Simulation summary

r2SCAN+rVV10 with HSE06 band edges predicts that AlAs(110) (F-43m) covered by La2O3(0001) (P-3m1), coincidence cell 3 has a valence offset (film less substrate) of -2.58 eV and a conduction offset (film less substrate) of 0.713 eV.
Stillinger-Weber (force field) gives HgCd4STe4 (I-4) a volume of 31.9 Å³ per atom.
r2SCAN+rVV10 predicts that GdBiBr6 (C2) has a formation energy of -1.45 eV per atom.
r2SCAN+rVV10 predicts that SrGaSb (Pnma) has a mean Bader basin volume (Sr) of 20.7 Å³, a mean Bader basin volume (Ga) of 24.2 Å³ and a mean Bader basin volume (Sb) of 45.5 Å³.
DD-r2SCANH with spin-orbit coupling gives benitoite (BaTiSi3O9) a theoretical band gap of 6.84 eV.
Boltzmann equation in r2SCAN predicts that Hg2Ge2AsP3 (C2) has a share of the lattice thermal conductivity that is tunnelling between modes at 300 K by the Boltzmann equation in r2SCAN of 2.77 % and a mean width of the phonons, as a share of their frequency, at 300 K by the Boltzmann equation in r2SCAN of 1.49 %.
GGA-PBEsol predicts that B2 MnPd (Pm-3m) (+1.8% shear strain between [110] and [001]) (remark: not the ground state; without LO-TO splitting) has a highest zone-center phonon of 218 cm⁻¹.
r²SCAN predicts that the (2 1 1) facet of BaNiO3 (Pn-3) (non-spin-polarized) (remark: may be polar) has a surface energy of 0.71 J/m².
As measured, SrZnO2 (Pnma) has a volume of 13.90 Å³/atom (diffraction). GGA-PBEsol predicts that SrZnO2 (P4/mmm) has a volume of 13.6 Å³ per atom.
r²SCAN gives ZnAlN (P1) a magnetic moment of 0.00 μB per atom.
GGA-PBEsol gives Rb2SF4Cl2 (I4/mmm) (cell parameters taken from Cs2SF4Cl2) (remark: without LO-TO splitting) a highest zone-center phonon of 473 cm⁻¹.
r2SCAN+rVV10 gives the (1 0 0) facet of Ta8W (I4/mmm) a surface energy of 3.00 J/m².
r²SCAN gives Y2Be2GeO7 (P-421m) a theoretical least direct gap of 5.39 eV.
r²SCAN predicts that Na8SeO3 (Pm-3m) has an electron effective mass of 0.34 electron masses.
HSE06 predicts that NbVS4 (Cmm2) has a theoretical band gap of 1.01 eV.
r²SCAN gives Y2Pd3AuAl4 (P-4m2) an interband ε2 (0.5 eV) of 101, an interband ε2 (0.75 eV) of 41, an interband ε2 (1 eV) of 24, an interband ε2 (1.25 eV) of 15, an interband ε2 (1.5 eV) of 16 and an interband ε2 (2 eV) of 8.0.
r2SCAN+rVV10 gives the (1 0 -1) facet of K2PbSnBr2Cl4 (P21/m) a surface energy of 0.23 J/m².
r2SCAN with HSE06 band edges predicts that Se incorporated on the Sb sublattice in half-Heusler VRuSb (optimal growth conditions for forming the defect) (remark: further charges may be stable) has a formation energy with Fermi level in mid gap of 1.44 eV.
AMSET without the carriers' screening of phonons (r2SCAN's bands fitted to HSE06's, with spin-orbit coupling) gives TlScSe2 (R-3m) (temperature: 300, bands: hse06, carriers: electrons, doping: 19) a mobility of electrons at 300 K by AMSET of 15 cm²/(V s), a mobility of electrons at 300 K by AMSET along the second-best axis of 13 cm²/(V s), a share of polar phonons in the pure crystal's scattering of electrons at 300 K of 96 %, a rate at which polar phonons scatter electrons in the pure crystal at 300 K of 133.4 per ps, a mobility with 10¹⁹ electrons per cm³ at 300 K by AMSET of 14 cm²/(V s) and a conductivity with 10¹⁹ electrons per cm³ at 300 K by AMSET of 22 S/cm.
HSE06 predicts that Zr3RuZn2 (P4/mmm) has a bulk modulus of 135 GPa.
r2SCAN with spin–orbit coupling predicts that cubic perovskite PbZrO3 has a r2SCAN gap with the coupling of 2.48 eV.
r²SCAN predicts that Zr2Ni3Al9 (C2/c) has a resistivity times mean free path along worst axis of 49.7 ×10⁻¹⁶ Ω m².
HSE06 with spin–orbit coupling predicts that holes in Mg6ZrO8 (Fm-3m) has a Seebeck coefficient at 900 K (doping 1e+18 per cm³) of 875 μV/K, a Seebeck coefficient at 900 K (doping 1e+19 per cm³) of 676 μV/K, a Seebeck coefficient at 900 K (doping 1e+20 per cm³) of 478 μV/K and a Seebeck coefficient at 900 K (doping 1e+21 per cm³) of 278 μV/K.
r2SCAN+rVV10 gives the (1 0 1) facet of In2GeTe (I-42d) (half a layer of Te termination above In) a mean surface energy of 0.71 J/m² and a mean tensile surface stress averaged over directions of 0.7 N/m.
r²SCAN predicts that Ge (P43212) (remark: signs depend on the cell's orientation) has an electrons' part of the Pockels coefficient (r41) of 0.00 pm/V.
r²SCAN gives Ga3SiCN3 (Pm) an electron density of states mass of 0.26 m_e, an effective density of conduction states at 300 K of 3.3e+18 per cm³, a distance to the next conduction band of 1.66 eV, a hole mass of 0.86 m_e, a hole density of states mass of 1.1 m_e and an effective density of valence states at 300 K of 3.1e+19 per cm³.
r2SCAN+rVV10 gives Na2In2SeS3 (C2) an electron density of states mass of 0.28 m_e, an effective density of conduction states at 300 K of 3.7e+18 per cm³, a distance to the next conduction band of 1.56 eV, a hole mass of 0.87 m_e, a hole density of states mass of 0.90 m_e and an effective density of valence states at 300 K of 2.1e+19 per cm³.
r2SCAN+U+rVV10 gives K2HgMnCl6 (P-1) an electron effective mass of 0.51 electron masses.
r2SCAN+rVV10 predicts that RuAl(100) (Pm-3m) on top of LaOS(201) (Cmce) (remark: this method failed a lab check: work of separation) has a work of separation of 2.49 J/m².
r²SCAN gives CuCr4GeS8 (F-43m) a states at the Fermi level per eV per atom of its element (Cu 3d) of 0.010, a states at the Fermi level per eV per atom of its element (Cr 3d) of 0.11, a states at the Fermi level per eV per atom of its element (Ge 4s) of 0.32, a states at the Fermi level per eV per atom of its element (Ge 4p) of 0.029 and a states at the Fermi level per eV per atom of its element (S 3p) of 0.074.
r²SCAN gives Cu5Zn (C2/m) (remark: metallic, and in good metals electrons carry most of the heat) a bulk over shear modulus of 2.89, a longitudinal sound speed of 4.99 km/s, a transverse sound speed of 2.43 km/s, a mean sound speed of 2.73 km/s, a Debye temperature of 357 K and a minimum lattice thermal conductivity of 1.1 W/(m K).
r²SCAN gives the (1 0 1) facet of CaWO4 (I41/amd) (Ca termination above 2 O) an outer atoms move out from slab middle (Ca) of -0.36 Å.